DFT results

| Compound | Space group | Case | measured | Theory | Remark | Result |
|---|---|---|---|---|---|---|
| TeO3 | P321 | - | - | derived from HSE06 and from an estimate of the branch point (r2SCAN+rVV10) | - | shifted BPE referenced to the bottom of the conduction band 1.320 eV |
| Pd₅AlSi (palladium aluminum silicide) | P4/mmm | - | - | r²SCAN | - | superconducting Tc for a Coulomb pseudopotential of 0.10 0.00 K; superconducting Tc for a Coulomb pseudopotential of 0.16 0.00 K |
| Fe₄NiGe₂ (iron nickel germanide) | R3̄m | - | - | r²SCAN | - | free-carrier plasma frequency 5.63 eV; Fermi velocity vF (rms) 6.60 ×10⁵ m/s; electrical resistivity times electron MFP 10.9 ×10⁻¹⁶ Ω m²; smallest intraband plasma frequency 4.92 eV; plasma frequency along the direction where it is highest 5.95 eV; ρλ along the most favorable axis 9.44 ×10⁻¹⁶ Ω m² |
| Fe₂NiPdN (iron nickel palladium nitride) | P4/mmm | (110)-oriented surface, outermost layer half a layer of Fe, subsurface NiPdN | - | r²SCAN | - | shift of the outer Fe atoms toward the vacuum, relative to the slab midplane -0.20 angstrom |
| intermetallic TiPt₂Ni | I4/mmm | - | - | r²SCAN | - | E_f -0.8 eV/atom |
| Pd₁₄SnTe (palladium tin telluride) | P4/mmm | - | - | r²SCAN | - | Sn-site Vzz -3.57 ×10²¹ V/m²; η of the EFG at Sn 0.00; Te-site Vzz -4.77 ×10²¹ V/m²; η of the EFG at Te 0.00 |
| Ru2Ir3 | C2/c | - | - | r²SCAN | - | theoretical band gap 0.0 eV |
| C₄H₁₈Cl₆Hg₃N₂O₂S₂ | P1̄ | positive charge carriers (holes) | - | r2SCAN + SOC | The holes are so heavy that they may hop rather than move in bands, which the calculation assumes | (S²σ/τ)_max at T = 300 K 6.4 ×10¹⁰ W/(m K² s); (S²σ/τ)_max at T = 600 K 6.4 ×10¹⁰ W/(m K² s); (S²σ/τ)_max at T = 900 K 7.1 ×10¹⁰ W/(m K² s) |
| ZnIr₂Se₄ (zinc iridium selenide) | Fd3̄m | at 300 kelvin | - | r²SCAN | - | lattice thermal conductivity 17 W m-1 K-1; κL (isotopically pure) 17 W m-1 K-1; κ_lat (grain size 100 nm) 6.4 W m-1 K-1; lattice heat diffusivity 9.0 mm²/s; heat capacity at constant volume (Cv) 1.88 MJ/(m³ K); mode-heat-capacity-weighted average anharmonic linewidth as a percentage of frequency 0.99 |
| intermetallic Ti₂Ag₅(110) surface | I4/mmm | slab thickness = 4.1 Å | - | r2SCAN+rVV10 | - | electron work function 4.2 eV |
| Ca3AlP3 | Pnma | Ca on Al's site | - | r2SCAN with HSE06 band edges | further charges may be stable | (0/-1) CTL above the VBM 0.26 eV; (0/-1) CTL below the CBM 1.30 eV |
| GdY₃Ga₄O₁₂ (gadolinium yttrium gallium oxide) | Pm | - | - | r²SCAN | - | electron band mass 0.48 m_0 |
| intermetallic WCu₂Zn | P4/mmm | - | - | PET-OMat-S (machine-learned potential) | - | compression modulus 154 GPa |
| sulvanite-type copper tantalum telluride(110) surface | - | outermost layer half a layer of Cu₂Te₂, subsurface CuTaTe₂, from the bulk band edges | - | r2SCAN+rVV10 | - | surface electron affinity (EA) 3.3 eV |
| intermetallic ScMnGa₂ | Cmcm | - | - | r²SCAN | - | nearest-neighbour spacing d(Ga–Ga) 2.51 angstrom; shortest Mn–Ga bond length 2.56 angstrom; shortest Sc–Ga bond length 2.87 angstrom |
| FeB-type YNi | Pnma | - | volume 20.34 Å³/atom (diffraction) | HSE | - | volume per atom 20 Å³/atom |
| intermetallic SrPtBi₂ | Cmcm | - | - | r2SCAN+rVV10 | - | real permittivity ε′ at 633 nm -1.1; ε2 at 633 nm 12 |
| Mn₆N (manganese nitride) | P3̄1m | - | - | r²SCAN | - | volume per atom 10 Å³/atom |
| intermetallic Cr₂NiRh₂ | C2/m | - | - | r²SCAN | - | density of electronic states at εF 0.66 per eV per atom |
| intermetallic ZrCoCu₂ | Fmmm | - | - | PBEsol+DMFT | - | maximum long-time d-shell magnetic moment in the paramagnetic phase 0.057 μB; maximum instantaneous local moment of a d shell 1.380 μB; quasiparticle mass enhancement factor m*/mb 1.099 |
| RbAtBr₄ | C2/c | - | - | r2SCAN + SOC | - | spin-orbit-induced spin splitting in the valence band 0.00 meV; valence-band spin-splitting strength αv 0.00 eV Å; spin-orbit-induced spin splitting in the conduction band 0.00 meV; conduction-band spin-splitting coefficient α 0.00 eV Å |
| Ca₃Si₅ (calcium silicide) | Fdd2 | - | - | r²SCAN | - | real permittivity ε′ at 633 nm 4.9; ε2 at 633 nm 15 |
| RaPuO₄(OH)·H₂O | P1̄ | - | - | r2SCAN+U | - | volume per atom 14 Å³/atom |
| YbTaF₇ (ytterbium tantalum fluoride) | P2₁/m | - | - | r2SCAN shifted to the HSE06 gap | - | theoretical excess of the optical onset over the energy gap 0.00 eV; photon energy hν at the 10 per micron onset of direct absorption 1.57 eV |